Simulation summary

- K2HgNpS4 (space group P2/m): r²SCAN+rVV10 calculated min. direct gap 1.04 eV, calculated band gap with SOC 0.67 eV
- Y3O3S (space group R-3): HSE06 calculated min. direct gap 1.79 eV, calculated band gap with SOC 1.39 eV
- Zn₃AsON₃ (space group Cm, monoclinic): HSE06 calculated min. direct gap 2.62 eV
- K₂CdCr₂O₈·2H₂O (space group P-1, triclinic): HSE06 calculated min. direct gap 4.30 eV, calculated band gap with SOC 4.13 eV
- ZrH₂I₂Br₂ (space group C2/m, monoclinic): r²SCAN+rVV10 calculated min. direct gap 1.34 eV, calculated band gap with SOC 1.17 eV
- FeAl₂Se₄ (space group I-4, tetragonal): HSE06 calculated min. direct gap 3.02 eV
- CaFe2O4-type NaCrTiO₄: r²SCAN+U calculated min. direct gap 1.56 eV
- ReBrCl₆ (space group C2/c, monoclinic): HSE06 calculated min. direct gap 1.24 eV
- K₂NpSnBr₈ (space group P2/m, monoclinic): r²SCAN+U calculated min. direct gap 0.83 eV, calculated band gap with SOC 0.73 eV
- Li₂HgIn₂S₅ (space group Cm, monoclinic): HSE06 calculated min. direct gap 2.18 eV, calculated band gap with SOC 2.17 eV
- LiH (space group Fm-3m): r2SCAN calculated min. direct gap 3.63 eV
- AgInTe2 (space group I-42d): HSE06 calculated min. direct gap 1.01 eV [expt.: smallest direct gap 1.12 eV (300 K, absorption)]
- Li₃PdF₆ (space group R-3, rhombohedral): r2SCAN calculated min. direct gap 0.62 eV
- ScWMoO₆ (space group P-31c, trigonal): HSE06 calculated min. direct gap 2.23 eV
- Ba₂CaC₆O₆N₆ (space group R-3, rhombohedral): HSE06 calculated min. direct gap 6.06 eV, calculated band gap with SOC 6.03 eV
- La₂ZrO₅ (space group C2/c, monoclinic): HSE06 calculated min. direct gap 4.88 eV, mass density 6.12 g/cc
- Cs₄MnAs₂S₈ (space group P-1, triclinic): HSE06 calculated min. direct gap 2.91 eV
- Rb₂NaI₃ (space group Immm, orthorhombic): HSE06 calculated min. direct gap 4.63 eV, calculated band gap with SOC 4.31 eV, calculated direct band gap with SOC 4.31 eV
- Ba2GaSe4 (space group P21/c), on the r2SCAN+rVV10 structure: r²SCAN0 calculated min. direct gap 2.77 eV [expt.: band gap 1.63 eV (UV/vis/NIR diffuse reflectance)]
- C₁₆H₁₄CoN₂O₅ (space group P-1, triclinic): HSE06 calculated min. direct gap 3.23 eV
- Mg₃Se₂S (space group Cc, monoclinic): HSE06 calculated min. direct gap 3.81 eV, calculated band gap with SOC 3.71 eV
- KGe₃TaO₉ (space group P-6c2, hexagonal): HSE06 calculated min. direct gap 5.70 eV, calculated band gap with SOC 5.56 eV, calculated direct band gap with SOC 5.69 eV
- zinc blende cuprous iodide: HSE06+D3 calculated min. direct gap 2.74 eV, calculated band gap with SOC 2.51 eV, mass density 5.96 g/cc, formation energy with respect to competing phases -55 meV per atom [expt.: band gap 2.95 eV (298 K), density 5.63 g/cm³ (marshite)]
- Mg₂GaSbO₆ (space group R3, rhombohedral): HSE06 calculated min. direct gap 4.61 eV, calculated band gap with SOC 4.46 eV, calculated direct band gap with SOC 4.60 eV
- Mn3O4(OH)2 (space group C2/m): HSE06 calculated min. direct gap 2.68 eV
- hexagonal bismuth(III) phosphate (space group P3₁21, trigonal): HSE06 calculated min. direct gap 5.90 eV, calculated band gap with SOC 4.94 eV, calculated direct band gap with SOC 4.99 eV [expt.: BiPO4 (phase not stated): optical gap 4.2 eV (Tauc-type extrapolation, hydrothermal powder, UV-Vis diffuse reflectance)]
- calcium tetrafluoroborate (Ca(BF₄)₂) (space group C2/m, monoclinic): r²SCAN+rVV10 calculated min. direct gap 8.82 eV
- Nb₂Co₂InBi (space group I-42d, tetragonal): r2SCAN calculated min. direct gap 0.92 eV, calculated band gap with SOC 0.85 eV
- LaTmS₃ (space group P2₁/m, monoclinic): HSE06 (remark: 4f levels left out) calculated min. direct gap 1.48 eV [expt.: LaTmS3 (Pnma): band gap 1.6 eV (diffuse reflectance)]
- Na₂BeGeO₄ (space group P2₁/c, monoclinic): r2SCAN calculated min. direct gap 4.65 eV
- C₁₂H₁₇PS (space group P1, triclinic): HSE06 calculated min. direct gap 4.44 eV, calculated band gap with SOC 4.41 eV
- AgPbBr₃ (space group R3c, rhombohedral): HSE06 calculated min. direct gap 3.45 eV